Computed values

* Mg$_{2}$SnSiP$_{4}$ (I$\bar{4}$): PET-OMAD-S (machine-learned potential) mean linear thermal expansion coefficient at 300 K 3.073 10⁻⁶/K, mean Grüneisen parameter at 300 K 0.385, heat capacity at constant pressure at 300 K 172.72 J/(mol K), entropy at 298.15 K 207.36 J/(mol K)
* RhGe$_{13}$Si$_{17}$P (Pm): DFT (r2SCAN) energy above hull 59 meV/atom, cohesive energy 4.34 eV/atom, states at Fermi level 0.05 per eV per atom, unenhanced Sommerfeld coefficient 3.5 mJ/(mol K²), density 3.86 g/cm³
* BaPd$_{2}$P$_{4}$ (I4/mmm), element: Ba: a learned potential, harmonic, on a structure that the potential relaxed and DFT didn't ratio of the lowest phonon gap's upper edge to its lower (1 if there is no gap) by a learned potential 1.05, zero-point energy by a learned potential 40.7 meV per atom, vibrational entropy at 298 K by a learned potential 215.6 J/(mol K), mean frequency of Ba's vibrations by a learned potential 81 cm⁻¹, root-mean-square displacement of Ba along one axis at 298 K by a learned potential 0.110 Å
* LaIrZn$_{2}$ (Cmcm): DFT (r2SCAN) energy above hull 18 meV/atom, cohesive energy 4.05 eV/atom, states at Fermi level 0.52 per eV per atom, unenhanced Sommerfeld coefficient 4.92 mJ/(mol K²), density 9.68 g/cm³, formation energy with spin-orbit coupling -0.540 eV/atom
* Hf2TaVS4Se4 (C2/m): PBEsol+DMFT electronic heat capacity coefficient γ 69.43 mJ/(mol K²)
* hafnium disulfate (Hf(SO4)2) (Pnma): DFT (r2SCAN) isochoric heat capacity (50 K) 30 J/(mol K), isochoric heat capacity (100 K) 74 J/(mol K), isochoric heat capacity (200 K) 134 J/(mol K), isochoric heat capacity (298 K) 172 J/(mol K), isochoric heat capacity (600 K) 231 J/(mol K), isochoric heat capacity (1000 K) 256 J/(mol K)
* TiRhPdCu (Pmmm): DFT (r2SCAN) lowest optical phonon at the zone centre (negative if imaginary) 139.0 cm⁻¹, mean linear thermal expansion coefficient at 300 K 10.15 10⁻⁶/K, mean Grüneisen parameter at 300 K 2.174, heat capacity at constant pressure at 300 K 96.32 J/(mol K), entropy at 298.15 K 126.12 J/(mol K)
* wurtzite beryllium telluride (BeTe) (P6$_{3}$mc): r²SCAN, quasi-harmonic to first order, at constant pressure, with the electrons' part, if any heat capacity at constant pressure at 300 K by r2SCAN 42.0 J/(mol K)
* NbWB$_{2}$ (Amm2): PBEsol+DMFT electronic heat capacity coefficient γ 3.912 mJ/(mol K²)
* ScWB$_{2}$ (P2/c): DFT (r2SCAN) energy above hull 103 meV/atom, cohesive energy 6.67 eV/atom, states at Fermi level 0.30 per eV per atom, unenhanced Sommerfeld coefficient 2.84 mJ/(mol K²), density 9.29 g/cm³, formation energy with spin-orbit coupling -0.565 eV/atom
* MnPd$_{6}$Pt (Fm$\bar{3}$m): DFT (r2SCAN) energy above hull 0.0 meV/atom, cohesive energy 4.41 eV/atom, states at Fermi level 0.98 per eV per atom, unenhanced Sommerfeld coefficient 18.56 mJ/(mol K²), density 12.35 g/cm³, formation energy with spin-orbit coupling -0.222 eV/atom
* Mo$_{4}$CrMn$_{3}$ (P4/mmm), (001)-plane biaxial strain: +3%: PBEsol+DMFT electronic heat capacity coefficient γ 80.24 mJ/(mol K²)
* Cu$_{2}$AlBS$_{4}$ (I$\bar{4}$): r²SCAN, harmonic ratio of the lowest phonon gap's upper edge to its lower (1 if there is no gap) by r2SCAN 1.18, zero-point energy by r2SCAN 55.0 meV per atom, vibrational entropy at 298 K by r2SCAN 188.0 J/(mol K)
* beta-gallium sesquioxide (Ga2O3) (C2/m): DFT (r2SCAN) isochoric heat capacity (50 K) 9.5 J/(mol K), isochoric heat capacity (100 K) 33.5 J/(mol K), isochoric heat capacity (200 K) 70.0 J/(mol K), isochoric heat capacity (298 K) 91.0 J/(mol K), isochoric heat capacity (600 K) 114.0 J/(mol K), isochoric heat capacity (1000 K) 120.5 J/(mol K) [experiment: heat capacity 92.05 J/(mol K) (β, 300.79 K, corrected for impurities)]
* CoPt$_{4}$ (I4/mmm), (001)-plane biaxial strain: +0.8%: PBEsol+DMFT electronic heat capacity coefficient γ 58.75 mJ/(mol K²)
* AuCu (R-3m): PET-OMAD-S (machine-learned potential) lowest optical phonon at the zone centre (negative if imaginary) 110.4 cm⁻¹, mean linear thermal expansion coefficient at 300 K 14.60 10⁻⁶/K, thermal expansion coefficient across the c axis at 300 K 8.183 10⁻⁶/K, thermal expansion coefficient along the c axis at 300 K 27.44 10⁻⁶/K, mean Grüneisen parameter at 300 K 2.484, heat capacity at constant pressure at 300 K 49.90 J/(mol K) [experiment: Cu0.5Au0.5 (P4/mmm): heat capacity 24.77 J/(mol K) (298.15 K, isothermal calorimetry); AuCu (ordered, face-centred tetragonal, P4/mmm): linear thermal expansion coefficient 13.3 10⁻⁶/K (293 K)]